First-principles data

| Compound | Symmetry | Case | measured | Method | Remark | Result |
|---|---|---|---|---|---|---|
| orthorhombic gallium iron oxide | No. 33 | - | density 5.53 g/cm³ (orthorhombic, single crystal, X-ray density, Ga(2-x)Fe(x)O3 with x near 1, X-ray diffraction) | r2SCAN+U | - | energy above hull 10 meV/atom; density 5.51 g/cm³ |
| Ba6SrBi3F8 | P4mm | - | - | r2SCAN+rVV10, for the best-conducting or the mean polarisation | - | photon energy at which transitions between bands give an ε2 of 1 for the best-conducting or the mean polarisation 3.54 eV; energy of the lowest plasmon for the best-conducting or the mean polarisation 2.15 eV |
| MnCoRuGa | No. 216 | - | - | r2SCAN | - | reflectance (450 nm) 53 %; reflectance (550 nm) 53 %; reflectance (633 nm) 55 %; reflectance (650 nm) 54 % |
| zinc-blende SiGe | No. 216 | silicon divacancy (V_{Si}–V_{Si}), ordered alloy | - | HSE06 | v_Si–v_Si(-2) can rearrange into a lower defect; v_Si–v_Si can rearrange into a lower defect | binding energy (positive if they attract) (Fermi level at the conduction band's bottom) -0.21 eV |
| SrCdIn2Cl6 | No. 99 | - | - | r2SCAN+rVV10 | - | energy above hull 99 meV/atom; cohesive energy 3.26 eV/atom; density 3.41 g/cm³ |
| pyrite-type SiN2 | - | - | - | r2SCAN+SOC | - | valence spin splitting 0.00 meV; valence spin splitting coefficient α 0.00 eV Å; conduction spin splitting 0.00 meV; conduction spin splitting coefficient α 0.00 eV Å |
| BaSrCa2Au4 | R-3m | - | - | r2SCAN | - | nearest neighbours (Ca–Au) 3.01 Å; nearest neighbours (Sr–Au) 3.21 Å; nearest neighbours (Ba–Au) 3.50 Å |
| SrBi2ZrO6 | R3 | - | - | r2SCAN | - | formation energy -2.35 eV per atom |
| CaMgSi (calcium magnesium silicide) | No. 189 | - | - | r2SCAN | - | electrons per atom (filled shells, Si 3p) 4.4; band centre from the valence band top (filled shells, Si 3p) -1.98 eV |
| CaLaFeTaO6 | No. 7 | - | - | HSE06 | - | sizes of the largest moments within atomic spheres (Fe) 3.46 μB |
| LuMoO4Cl | No. 2 | (001) slab, thickness t = 13.0 Å | - | PBEsol | - | surface energy 0.36 J/m² |
| SnGeSeTe | No. 166 | R-3m site ordering, fraction of unlike pairs = 38% | - | AM05 | - | density of states within about 0.4 eV of the Fermi level 0.085 states/eV per atom |
| SnAtBr | Pnma | - | - | r2SCAN+rVV10 | - | energy above hull 0.0 meV/atom; density 6.38 g/cm³; formation energy with spin-orbit coupling -0.554 eV/atom |
| MnAl2Te4 | No. 82 | calculated at 600 K | - | r2SCAN+rVV10 | - | lattice thermal conductivity within one 100 nm grain (a) 1.4 W/(m K); lattice thermal conductivity within one 100 nm grain (b) 1.4 W/(m K); lattice thermal conductivity within one 100 nm grain (c) 1.7 W/(m K) |
| C8H17NO8 | No. 2 | - | - | r2SCAN+rVV10 | - | electron effective mass 9.10 electron masses |
| Li4Dy3ScSe8 | No. 166 | - | - | r2SCAN | - | electron mass (in the ab plane) 0.56 m_e; electron mass (along c) 0.86 m_e |
| alpha-lanthanum metaborate | - | - | volume 10.60 Å³/atom (diffraction) | r2SCAN+rVV10 | - | volume 10.4 Å³ per atom |
| SrZn2O3 | No. 71 | hole transport | - | HSE06+SOC | - | highest power factor over relaxation time (300 K) 21 ×10¹⁰ W/(m K² s); highest power factor over relaxation time (600 K) 44 ×10¹⁰ W/(m K² s); highest power factor over relaxation time (900 K) 65 ×10¹⁰ W/(m K² s) |
| Mg2NiNb2O8 | C2/c | at 300 K | - | r2SCAN+U | - | lattice thermal conductivity within one 100 nm grain (a) 3.3 W/(m K); lattice thermal conductivity within one 100 nm grain (b) 4.2 W/(m K); lattice thermal conductivity within one 100 nm grain (c) 5.1 W/(m K) |
| Fe3O2(PO4)2 | No. 14 | - | - | r2SCAN+U | - | isochoric specific heat at 298 K 0.653 J/(g K) |
| Ni2PtS4 | Imma | - | - | r2SCAN | - | calculated band gap with spin-orbit coupling 0.00 eV |
| Y5CuPb3 | No. 193 | - | - | r2SCAN | - | resistivity times mean free path along worst axis 56.5 ×10⁻¹⁶ Ω m² |
| inverse Heusler Fe2CoAl | - | (110) slab, thickness t = 9.9 Å | - | r2SCAN | - | work function 4.68 eV |
| Cs3SrSiSe2S2I | No. 14 | - | - | HSE06 | - | calculated band gap 3.78 eV |
| YPdGa | Pnma | - | - | r2SCAN | - | states at the Fermi level per eV per atom of its element (Y 4d) 0.64; states at the Fermi level per eV per atom of its element (Pd 4d) 0.19; states at the Fermi level per eV per atom of its element (Ga 4s) 0.041; states at the Fermi level per eV per atom of its element (Ga 4p) 0.66 |
| tetragonal ditantalum silicide (112)/tetragonal zirconia (100) stack, fit 2 | - | - | - | r2SCAN+rVV10 | - | shortest distance across 1.86 Å; interface dipole 1.22 eV |
| Ru2AuAl3 | P4/mmm | - | - | r2SCAN | - | calculated band gap with spin-orbit coupling 0.00 eV |
| Sr2YNbO6 (strontium yttrium niobate) | No. 14 | - | - | r2SCAN | - | electron mass (along b) 0.92 m_e; electron mass (along a) 1.1 m_e; electron mass (normal to the ab plane) 1.2 m_e |
| M-dysprosium orthotantalate | - | - | DyTaO4 (phase not stated): Young's modulus 135.45 GPa | r2SCAN | - | shear modulus 78.9 GPa; Young's modulus 205 GPa; Poisson ratio 0.30; density 9.23 g/cm³; hydrostatic bulk modulus 166 GPa; universal anisotropy index 0.30 |
| KCu3Rh6O12 | No. 189 | - | - | r2SCAN | - | density 5.92 g/cm³; energy above competing phases 29 meV/atom; cohesive energy 4.53 eV/atom; states at Fermi level 0.46 per eV per atom |
| NiPt | No. 35 | - | Ni0.5Pt0.5 (alloy, Fm-3m): saturation moment per atom 0.22 μB (average moment per atom) | r2SCAN+SOC | - | spin magnetisation 0.52 T |
| CaS2O6 | R3 | - | - | LDA | - | electron effective mass 0.94 electron masses |